Computed values

compound, symmetry, system, theory, remark, computed bandgap energy [eV], measured
SmPO4, P21/c, -, r²SCAN0, 4f levels left out, 8.81, -
C18H10Cl2O2S2, P-1, at 4 GPa, rVV10, doubtful: the cell isn't fully relaxed, 1.09, "C18H10Cl2O2S2 (P-1) at ambient pressure: optical gap = 2.08 eV (295 K, optical spectroscopy)"